First-principles data

## cadmium-doped CuGaSe2 with a dopant concentration of 10^16.2 cm⁻³, grown at 525 °C with anion and copper shares of 0 and 0 respectively
r2SCAN results
log10 p (cm^-3): 20.12
acceptor ionization energy: 0.0408 eV
log10 of the compensating charge concentration in cm⁻³: 19.14
solute supersaturation Δμ: -0.738 eV

## tetragonal Al1 As3 Ga2 [I-4m2]
HSE06@PBE results
computed band gap Eg: 1.63 eV

## hexagonal Al3 Be1 Ge2 Sc3 [P-62m]
PBEsol with the coupling to phonons results
Sommerfeld coefficient: 10.96 mJ/(mol K²)

## rhombohedral C2 Ta1 V1 W1 [R3m]
DFT-r2SCAN results
lowest ω_opt(Γ) (< 0 if imaginary): 96.52 cm-1

## hexagonal C2 Hf1 Si1 [P63mc]
HSE03 results
computed band gap Eg: 1.49 eV

## tetragonal N1 Ta1 V1 [P4/nmm]
PET-OMAD-S (machine-learned potential) results
lowest ω_opt(Γ) (< 0 if imaginary): 104.0 cm-1

## tetragonal Ir3 Mg4 Sc1 Y2 [P4/mbm]
DFT-r2SCAN results
density ρ: 7.19 g/cm^3
cohesive energy of the solid: 4.47 eV per atom
electronic DOS g(EF): 0.771 per eV per atom

## ordered Sc0.5In0.5N, slab model of the (010) surface, ~8 Å slab cut parallel to the {110} planes of the cubic parent structure
DFT-PBEsol results
remark: doubtful
work function Φ: 4.24 eV

## 3R-MoSSe [R3m], sheet, 5 layers
PBE+D3(BJ) results
cleaving energy: 0.68 J m⁻²

## α-Ga-type B
DFT-PBE results
net spin moment: 0.00 μ_B/atom

## SnGeSe2 [Pmc21], sheet, 1 layer
rev-vdW-DF2 results
cleaving energy: 0.50 J m⁻²

## NiB [Cmcm]
PET-MAD-S 1.6 (machine-learned potential) results
remark: without LO-TO splitting
top zone-centre optical mode: 732 cm-1

## hexagonal B2 Lu1 [P6/mmm], in the unit cell of MgB2
DFT-PBEsol results
mean nearest-neighbour (NN) spacing: 2.008 Å
average Lu-site bond length (12 nearest neighbors): 2.489 Å

## orthorhombic Ce1 Co1 Si2 [Cmcm]
DFT-PBE results
cell volume per atom: 16.8 Å^3/atom

## Cd-doped GaSb (10^18.92 cm⁻³) grown at 400 °C with an anion share of 0.7
HSE (33% exact exchange) defect energies in mass action results
remark: in holes, at the solubility limit
base-10 logarithm of the doping limit per cm³: 19.53

## triclinic Cl1 I1 Nb1 S2 [P-1]
r2SCAN+rVV10 results
lowest zone-center optical phonon frequency: 61 cm-1
highest phonon frequency at Γ with the non-analytical term correction: 588 cm-1

## tetragonal B1 Li1 O4 Pb1 [I-4]
DFT-PBEsol results
lowest ω_opt(Γ) (< 0 if imaginary): 160.8 cm-1
⟨ε∞⟩: 4.625
orientation-averaged phonon thermal conductivity at 300 K: 6.697 W/(m K)
κph(300 K) perpendicular to the c axis: 6.800 W/(m K)
κL along the c axis at 300 K: 6.492 W/(m K)
mean κ_lat of the monoisotopic crystal at T = 300 K: 6.735 W/(m K)

## tetragonal ordered Sn0.5Ge0.25Si0.25 [P-4m2], +1.2% (001) biaxial strain
DFT-PBEsol results
cell volume per atom: 28.2 Å^3/atom

## Cs2NaAcI6 [Pmc21]
r2SCAN+rVV10 results
formation enthalpy: -1.71 eV per atom

## CoCuAl6 [Pmc21]
DFT-r2SCAN results
density ρ: 4.04 g/cm^3
cohesive energy of the solid: 4.00 eV per atom
electronic DOS g(EF): 0.275 per eV per atom

## trigonal Ag1 In1 [P3m1]
DFT-PBE results
cell volume per atom: 22.0 Å^3/atom

## cubic Hf1 O6 Pb1 Ru1 Sn1 [F-43m]
DFT-PBEsol results
formation enthalpy: -1.80 eV per atom

## cubic perovskite CsCaF3
DFT-PBE results
cell volume per atom: 19.2 Å^3/atom

## tetragonal Al1 B1 P2 [P-4m2]
HSE06@PBE results
computed band gap Eg: 1.33 eV

## Re3Be2Si4 [Fddd]
DFT-PBE results
formation enthalpy: -0.35 eV per atom

## tetragonal In1 Rb1 Te2 [I4/mcm]
DFT-PBEsol results
mh* (harmonic average over directions): 0.677 m_0
VRH shear modulus G: 10.66 GPa
Hill-averaged Young's modulus: 26.69 GPa
elastic stiffness coefficient c11: 30.57 GPa
elastic stiffness coefficient c12: 10.58 GPa

## tetragonal As1 Cd1 Cs1 [P4/nmm]
HSEsol results
computed smallest direct gap: 0.82 eV
density ρ: 5.78 g/cm^3

## tetragonal Ca3 Si4 [P-4m2]
DFT-r2SCAN results
formation enthalpy: -0.49 eV per atom
observed: Ca3 Si4 (P63/m): formation enthalpy = -284.2 kJ/mol (powder, 298 K, Knudsen effusion mass spectrometry and microbalance)

## tetragonal Bi1 K2 Mg2 Sb1 [P4mm]
DFT-PBE results
formation enthalpy: -0.55 eV per atom

## rhombohedral B6 Ni12 Sr1 [R-3m]
DFT-r2SCAN results
density ρ: 7.39 g/cm^3
energy relative to competing phases: -55 meV per atom
cohesive energy of the solid: 5.34 eV per atom
electronic DOS g(EF): 0.47 per eV per atom

## cubic Bi3 Ca4 Sb1 [Pm-3m], wavelength: 550, thickness: 10
DFT-r2SCAN results
b* value: 18
metric chroma (C*): 35
solar absorptance of a flat surface: 55 %
visible light transmittance of a 10 nm thick film: 70 %
energy width of the hyperbolic regime: 0.00 eV

## tetragonal Cs3 F5 Li1 Na1 [I4mm]
r2SCAN0 results
computed smallest direct gap: 9.13 eV
density ρ: 4.42 g/cm^3
energy relative to competing phases: 36 meV per atom